* arsenopyrite-type cobalt diantimonide, mobile electrons: r2SCAN + SOC (remark: The undoped crystal's own electrons and holes change the coefficient by 10 μV/K or more up to 10²¹ per cm³ at 300 K, up to 10²¹ at 600 K and up to 10²¹ at 900 K, and the second set's often at heavier doping and lower temperature too. Those values, of which some even have their sign reversed, hang on the overlap, and on giving electrons and holes the same relaxation time. HSE06 gives these bands no gap) Seebeck coefficient at 900 K (doping 1e+18 per cm³) -9 μV/K, Seebeck coefficient at 900 K (doping 1e+19 per cm³) -10 μV/K, Seebeck coefficient at 900 K (doping 1e+20 per cm³) -23 μV/K, Seebeck coefficient at 900 K (doping 1e+21 per cm³) -95 μV/K
* Zr2SnPtS8 (P3m1): HSE06+D3(BJ) computed band gap 1.34 eV
* monoclinic NaCSO₃Cl₃·H₂O (No. 14): r2SCAN+rVV10 nearest neighbours (H–O) 0.97 Å, nearest neighbours (S–O) 1.45 Å, nearest neighbours (C–Cl) 1.76 Å, nearest neighbours (Na–O) 2.31 Å
* rhombohedral GaLuO₃ (No. 167): HISS computed band gap 6.89 eV
* LaCuOS (P4/nmm), neutral Cu vacancy, Cu-rich: r²SCAN unrelaxed formation energy 0.33 eV
* half-Heusler NiErSb (No. 216), (110) in-plane biaxial strain of -1%: PBEsol+DMFT largest lasting moment of a d shell in the paramagnet 0.000 μB, largest instantaneous moment of a d shell 0.953 μB
* Fm-3m Ni(100) on F-43m GaAs(100): r2SCAN+rVV10 shortest distance across 2.26 Å, interface dipole -0.81 eV
* Pt2ZnAl (P4/mmm), (101) surface, ending in Pt over Al: r²SCAN work function 4.83 eV
* rhombohedral Ag₂TlRbCl₆ (No. 146): r2SCAN+rVV10 electrons per atom (filled shells, Rb 4p) 6.0, band centre from the valence band top (filled shells, Rb 4p) -9.82 eV, electrons per atom (filled shells, Tl 6s) 1.1, band centre from the valence band top (filled shells, Tl 6s) -6.89 eV, electrons per atom (filled shells, Tl 6p) 1.3, electrons per atom (filled shells, Ag 4d) 9.9
* triclinic C₂₈H₃₄N₈O₈S₂ (No. 2): r2SCAN+rVV10 volume 9.4 Å³ per atom
* Si2C3 (C2/m), -1% uniaxial strain along [100]: r²SCAN longest distance from C to its first shell of neighbours 1.919 Å, mean transverse strain 0.139 %
* orthorhombic Pt₄NiFe₅ (No. 47): r²SCAN bulk modulus 211 GPa
* monoclinic KTl₃Se₂O₆ (No. 12): r²SCAN electrons per atom (filled shells, K 3p) 6.0, band centre from the valence band top (filled shells, K 3p) -12.26 eV, electrons per atom (filled shells, Tl 6s) 1.8, band centre from the valence band top (filled shells, Tl 6s) -3.33 eV, electrons per atom (filled shells, Tl 6p) 0.7, band centre from the valence band top (filled shells, Tl 6p) -3.07 eV
* tetragonal Ir₆WMoTi₈ (No. 139): MACE-MPA-0 (machine-learned potential) (remark: without LO-TO splitting) top optical phonon 301 cm⁻¹
* hexagonal Sn₃Zr₅B (No. 193): r²SCAN thermal expansion at 300 K (a) 7.4 ppm/K, thermal expansion at 300 K (b) 7.4 ppm/K, thermal expansion at 300 K (c) 9.1 ppm/K
* trigonal PtLi₂K₃F₉ (No. 164): r²SCAN volume 13.6 Å³ per atom
* Ca2CuCoN2 (Pmmm): r²SCAN volume 15.0 Å³ per atom
* tetragonal AuLi₂H₅ (No. 107): PET-OMat-S (machine-learned potential) lowest optical phonon at the zone centre (negative if imaginary) -123.5 cm⁻¹
* monoclinic Tb₅Br₈ (No. 12): r2SCAN+rVV10 (remark: metallic, and in good metals electrons carry most of the heat) bulk over shear modulus 1.75, longitudinal sound speed 2.75 km/s, transverse sound speed 1.57 km/s, mean sound speed 1.74 km/s, Debye temperature 166 K, minimum lattice thermal conductivity 0.34 W/(m K)
* tetragonal GaIr₅Fe₄ (No. 123): r²SCAN mean Bader basin volume (Fe) 9.2 Å³, mean Bader basin volume (Ir) 17.7 Å³, mean Bader basin volume (Ga) 9.6 Å³
* melt-quenched amorphous Hf₀.₆₄Al₀.₁₈Zr₀.₁₈O₁.₉₁: r2SCAN+rVV10 (remark: a learned potential made the glass) electronic dielectric constant 4.29, static dielectric constant 18.8
* PF3 (Ama2), at 4 GPa: rev-vdW-DF2 volume 13.4 Å³ per atom
* monoclinic Cu₂O₅Se (No. 12): r2SCAN shifted to the HSE06 gap onset of direct absorption at 1 per μm 3.32 eV, computed onset above band gap 0.00 eV, onset of direct absorption at 10 per μm 3.37 eV, direct absorption at 589 nm 0.00 per μm, efficiency of an ideal solar cell 0.5 μm thick by direct absorption 2.2 %
* monoclinic Sn₃Ta₂Sc₄C₃ (No. 15): r²SCAN band centre from the Fermi level (filled shells, Sn 5p) -3.06 eV, electrons per atom (filled shells, C 2p) 3.4, band centre from the Fermi level (filled shells, C 2p) -3.40 eV
* F4̄3m GaN(110)/Fddd Ag₂SO₄(011): r2SCAN+rVV10 work of separation 1.40 J/m², shortest distance across 2.04 Å, interface dipole 0.71 eV
* orthorhombic SnPt₆Sc₅ (No. 71): r²SCAN shear modulus 34.5 GPa, Young's modulus 95.9 GPa, Poisson ratio 0.39, density 11.8 g/cm³, hydrostatic bulk modulus 146 GPa, universal anisotropy index 0.65
* Ca6Sb2PS (P21/c): r2SCAN+rVV10 net moment 0.10 μB per atom
* monoclinic CsHS₃ (No. 4): r2SCAN+rVV10 energy of formation -0.57 eV per atom
* trigonal RuLiKBr₆ (No. 149): r2SCAN+rVV10 distance to the next valence band of its spin 0.43 eV
* cubic CuAu (No. 221), (001) in-plane biaxial strain of +1.2%: r²SCAN volume 14.5 Å³ per atom [experiment: unstrained CuAu (P4/mmm): volume = 14.39 Å³/atom (diffraction)]
* tetragonal InNb₅ (No. 123), (001) in-plane biaxial strain of +1.2%: GGA-PBEsol density of states within about 0.2 eV of the Fermi level 0.757 states/eV per atom, energy relative to the unstrained cell 4.118 meV/atom, mean in-plane stress, positive in tension 3.126 GPa
* NiCu4Au2 (I4/mmm): r²SCAN field gradient Vzz (Ni) 0.47 ×10²¹ V/m², field gradient's asymmetry (Ni) 0.00, quadrupole coupling size (Ni) 1.85 MHz, highest NQR line (Ni) 0.926 MHz, field gradient Vzz (Cu) 2.63 ×10²¹ V/m², field gradient's asymmetry (Cu) 0.30